Computed values

Cs2TeSeS (P21) was studied in HSE06, where its theoretical minimum direct band gap equals 1.84 eV.
Within HSE06, K4PtO2 (R-3m) is found to have a theoretical minimum direct band gap of 2.34 eV and a volumetric mass density of 4.22 g/cm3.
Within HSE06, AgLaTe2 (P-421m) is found to have a theoretical minimum direct band gap of 1.66 eV.
CrGaCl3 (Cc) was studied in r²SCAN+U, where its theoretical minimum direct band gap equals 0.91 eV.
K2Ti(BO3)2 (R-3m) was studied in HSE06, where its theoretical minimum direct band gap equals 3.63 eV.
Be4MgTeSe4 (P21) was studied in HSEsol, where its theoretical minimum direct band gap equals 3.95 eV, its theoretical band-gap energy (incl. SOC) equals 3.46 eV, its volumetric mass density equals 4.33 g/cm3 and its energy relative to competing phases equals 51 meV atom⁻¹.
Within HSEsol, kesterite-type ZnCu2GeS4 is found to have a theoretical minimum direct band gap of 2.04 eV, a volumetric mass density of 4.48 g/cm3 and an energy relative to competing phases of -19 meV atom⁻¹. When it is measured, the band gap is 2.25 eV (single crystal, spectroscopic ellipsometry at room temperature). When ZnCu2GeS4 (orthorhombic, Pmn21) is measured, the density is 4.35 g/cm³.
Au5Ag3S4 (P-1) was studied in r²SCAN+rVV10, where its theoretical minimum direct band gap equals 1.36 eV.
RhK3H4F10 (P-1) was studied in HSE06, where its theoretical minimum direct band gap equals 4.46 eV.
V4K2O11 (C2) was studied in r2SCAN, where its theoretical minimum direct band gap equals 2.09 eV.
Within HSE06, Lu5TlS8 (C2/m) is found to have a theoretical minimum direct band gap of 3.16 eV.
Within r2SCAN, GaCuKF6 (P-421m) is found to have a theoretical minimum direct band gap of 1.31 eV.
Within HSE06, CsAsF6 (F-43m) is found to have a theoretical minimum direct band gap of 8.55 eV, a volumetric mass density of 2.72 g/cm3 and an energy relative to competing phases of 15 meV atom⁻¹.
Within HSE06, Hf2CdSrO6 (R3) is found to have a theoretical minimum direct band gap of 4.51 eV.
Lu2BaF8 (C2/m) was studied in PBE0, where its theoretical minimum direct band gap equals 10.30 eV, its volumetric mass density equals 7.04 g/cm3 and its energy relative to competing phases equals -15 meV atom⁻¹.
Within HSE06, CdYRbSe3 (Cmcm) is found to have a theoretical minimum direct band gap of 3.00 eV.
Within HSEsol, Al2SrSe4 (I422) is found to have a theoretical minimum direct band gap of 4.07 eV, a volumetric mass density of 4.17 g/cm3 and an energy relative to competing phases of 17 meV atom⁻¹.
Within HSE06, CdMg2As2 (Cm) is found to have a theoretical minimum direct band gap of 0.97 eV.
NbBeRbO4 (I-4) was studied in HSE06, where its theoretical minimum direct band gap equals 5.77 eV, its volumetric mass density equals 3.37 g/cm3 and its energy relative to competing phases equals 25 meV atom⁻¹.
Within HSE06, γ-Ni2SiO4 is found to have a theoretical minimum direct band gap of 4.98 eV and a volumetric mass density of 5.34 g/cm3. Measurements on it find a density of 5.35 g/cm³ (spinel).
Within HSE06, LuLiGe2O6 (P-31c) is found to have a theoretical minimum direct band gap of 6.16 eV.
Within r2SCAN, ReTlO4 (P21) (spin-paired calculation) is found to have a theoretical minimum direct band gap of 3.95 eV.
SnK3S3 (R-3) was studied in HSE06, where its theoretical minimum direct band gap equals 3.12 eV.
Within HSE06, TlF (Pbcm) is found to have a theoretical minimum direct band gap of 3.87 eV.